Simulation summary

formula; symmetry; case; theory; remark; result; experiment
Au2Zr3Ti3; No. 155; -; DFT (r2SCAN); -; volume 18.7 Å³/atom; -
Sc2MoFe5B2; P4/mbm; -; DFT (r2SCAN); -; "largest spin moment within a sphere 2.32 μB; best other order less best altermagnet -55 meV per magnetic atom"; -
W4RhAl5; P4/m; -; r2SCAN+SOC; -; volume 14.8 Å³/atom; -
Co3NiF8; No. 1; -; hybrid DFT (HSE06); -; "sizes of the largest moments within atomic spheres (Co) 2.60 μB; sizes of the largest moments within atomic spheres (Ni) 1.73 μB"; -
Cd4MgS5; No. 160; -; r2SCAN+rVV10 and r2SCAN; -; "strongest Raman line 61 cm-1; strongest Raman line percent of area 44; strongest Raman line efficiency 140 ×10⁻⁹ per cm per sr; total Raman efficiency 310 ×10⁻⁹ per cm per sr; mean electronic permittivity 5.08"; -
CoSn2(101)/In4Sn3O12(01-1); -; -; r2SCAN+rVV10; -; "shortest distance across 2.02 Å; interface dipole -0.75 eV"; -
marcasite-type FeSe2; -; pressure: 8 GPa; TPSSh; doubtful: the k-points may have missed a band edge, or a crossing of bands; calculated band gap 1.38 eV; FeSe2 (Pnnm) at ambient pressure: band gap = 0.9 eV
AuRbCl2; No. 166; -; hybrid DFT (HSE06); -; calculated band gap 4.99 eV; -
Lu7ZrNiCuGe6; P-1; (010) surface; RPBE; -; adsorption energy of whole N2 in RPBE -1.40 eV; -
BaAl2O4; P6322; +1.2% uniaxial strain along [0001]; DFT (PBEsol); -; calculated band gap 3.98 eV; BaAl2O4 (P63): optical gap = 6.5 eV (roughly, at 10 K, by ultraviolet excitation spectroscopy, on a powder)
NiCo5Fe6; No. 71; -; MACE-MPA-0 (machine-learned potential); -; lowest optical phonon at the zone centre (negative if imaginary) 113.6 cm⁻¹; -
Os2O5; C2/m; -; PET-OMat-S (machine-learned potential); -; lowest optical phonon at the zone centre (negative if imaginary) 122.6 cm⁻¹; -
V2ZnO2F8; No. 2; -; r2SCAN+rVV10; without LO-TO splitting; highest zone-center phonon frequency 1130 cm-1; -
Cd2MgSTe2(010) surface; No. 44; thickness t = 13.2 Å; PET-OMat-S+D3(BJ) (machine-learned potential); -; surface energy 0.38 J/m2; -
Zr2PS2; No. 166; N-on-S substitution, 1-in-14 replacement; r2SCAN+D3(BJ); -; density of states within about 0.4 eV of the Fermi level 0.239 states/eV per atom; -
PaTlLiTe3; No. 11; -; r2SCAN+rVV10 shifted to the HSE06 gap; -; "refractive index at long wavelengths 2.61; electronic permittivity 6.84; refractive index at 589 nm 2.84; birefringence at long wavelengths 0.142; birefringence at 589 nm 0.211; onset of direct absorption at 1 per μm 2.25 eV"; -